Calculated properties

1. Li2BeSbH (space group R3m): r2SCAN meta-GGA ε_∞ (r2SCAN) 7.17
2. trigonal Ca2SBr2 (space group P-3m1, no. 164): r2SCAN meta-GGA ε_∞ (r2SCAN) 3.52
3. Pb2ZrTiO6 (space group I4mm): r2SCAN meta-GGA ε_∞ (r2SCAN) 5.90 [experiment: PbZr0.5Ti0.5O3 (perovskite, P4mm): electronic permittivity = 5.64 (film, spectroscopic ellipsometry)]
4. trigonal SrPa2O6 (space group P-31m, no. 162): r2SCAN meta-GGA ε_∞ (r2SCAN) 3.82
5. orthorhombic Ba3Pb2O7 (space group Cmcm, no. 63): r2SCAN meta-GGA ε_∞ (r2SCAN) 5.36
6. trigonal La2GeF2 (space group P-3m1, no. 164): r2SCAN meta-GGA ε_∞ (r2SCAN) 9.82
7. RbBr2 (space group C2/m): r2SCAN meta-GGA ε_∞ (r2SCAN) 3.39
8. monoclinic LiBeB2N3 (space group Cm, no. 8): r2SCAN meta-GGA ε_∞ (r2SCAN) 3.71
9. orthorhombic BaZnF4 (space group Cmc21, no. 36): r2SCAN meta-GGA ε_∞ (r2SCAN) 2.41
10. triclinic HgH2PO4 (space group P-1, no. 2): r2SCAN meta-GGA ε_∞ (r2SCAN) 2.96
11. orthorhombic CaZrO3 (space group Pnma): r2SCAN meta-GGA ε_∞ (r2SCAN) 4.27
12. tetragonal NaPb2Br5 (space group I4/mcm, no. 140): r2SCAN meta-GGA ε_∞ (r2SCAN) 4.80
13. orthorhombic Lu3GaO6 (space group Cmc21, no. 36): r2SCAN meta-GGA ε_∞ (r2SCAN) 3.95
14. cubic InI (space group Fm-3m, no. 225): r2SCAN meta-GGA ε_∞ (r2SCAN) 6.96 [experiment: InI (Cmcm): electronic permittivity = 7.7]
15. hexagonal AlBS3 (space group P61, no. 169): r2SCAN meta-GGA ε_∞ (r2SCAN) 5.55
16. rhombohedral CsY(CO3)2 (space group R-3m, no. 166): r2SCAN meta-GGA ε_∞ (r2SCAN) 2.56
17. rhombohedral BaHPO3 (space group R3m, no. 160): r2SCAN meta-GGA ε_∞ (r2SCAN) 2.87
18. tetragonal MgHgSiS4 (space group I-4, no. 82): r2SCAN meta-GGA ε_∞ (r2SCAN) 4.89
19. MgNiF6 (space group R-3): r2SCAN meta-GGA ε_∞ (r2SCAN) 2.98
20. monoclinic CaTeO3 (space group P21/c, no. 14): r2SCAN meta-GGA ε_∞ (r2SCAN) 3.43
21. cubic ordered NaI0.75Br0.25 (space group Pm-3m, no. 221): r2SCAN meta-GGA ε_∞ (r2SCAN) 3.09
22. KAg2PS4 (space group I-42m): r2SCAN meta-GGA ε_∞ (r2SCAN) 5.36
23. CaNbO3(OH) (space group P21): r2SCAN meta-GGA ε_∞ (r2SCAN) 4.11
24. PbCuSeF (space group P4/nmm): r2SCAN meta-GGA ε_∞ (r2SCAN) 9.45